Within r²SCAN, CaY2S4 (Cmcm) is found to have a bulk modulus of 69 GPa.
tetragonal SiS2 (I-42d) was studied in r²SCAN, where its bulk modulus equals 30 GPa.
Er2Ni12P7 (P-6) was studied in r²SCAN, where its bulk modulus equals 189 GPa.
MnNi4Al3 (Im-3m) was studied in r²SCAN, where its bulk modulus equals 170 GPa.
Ca3Cu8 (Im-3m) was studied in r²SCAN, where its bulk modulus equals 72 GPa.
Zr3Ti3Ge2Si (P-62m) was studied in r²SCAN, where its bulk modulus equals 139 GPa.
Experimentally, SrZrO3 (Pnma) has a bulk modulus of 157 GPa (powder, quoted from McKnight et al. and Knight and Bull). SrZrO3 (Imma) was studied in r²SCAN, where its bulk modulus equals 160 GPa.
La6AsO12 (R-3) was studied in r²SCAN, where its bulk modulus equals 122 GPa.
Co2NiBeSi4 (R-3m) was studied in r²SCAN, where its bulk modulus equals 194 GPa.
Within r2SCAN+U, ZnAlMoO4 (Cmcm) is found to have a bulk modulus of 188 GPa.
Within SevenNet-l3i5+D3(BJ) (machine-learned potential), TiSn3S8 (P3m1) is found to have a bulk modulus of 39 GPa.
RbSe4 (Pbcm) was studied in r2SCAN+rVV10, where its bulk modulus equals 17 GPa.
LaTh4N5 (I4/m) was studied in r2SCAN+rVV10, where its bulk modulus equals 178 GPa.
CaAg2SiSeS3 (P1) was studied in PBEsol, where its bulk modulus equals 46 GPa.
TlHCO2 (Pnna) was studied in r²SCAN, where its bulk modulus equals 13 GPa.
Experiment gives BeO (wurtzite, P63mc) a bulk modulus of 224.4 GPa (298 K, adiabatic, Hill average from single-crystal constants, ultrasonic pulse). BeO (Pnma) was studied in r²SCAN, where its bulk modulus equals 166 GPa.
SrScGa4 (P6/mmm) was studied in r²SCAN, where its bulk modulus equals 63 GPa.
Within r²SCAN, Bi2ZnO4 (C2/m) is found to have a bulk modulus of 60 GPa.
Within HSE06, La2RhSe (P4/mmm) is found to have a bulk modulus of 71 GPa.
Within r²SCAN, SrHfPd2 (P4/mmm) is found to have a bulk modulus of 82 GPa.
Mg2Ir2Si (Immm) was studied in r²SCAN, where its bulk modulus equals 138 GPa.
Within PET-OMat-S (machine-learned potential), NbNi2Zn3 (P4/mmm) is found to have a bulk modulus of 145 GPa.
orthorhombic BeSiN2 (Pna21) was studied in r²SCAN, where its bulk modulus equals 236 GPa.
Within SevenNet-l3i5 (machine-learned potential), Zr3RhNi2 (P4/mmm) is found to have a bulk modulus of 163 GPa.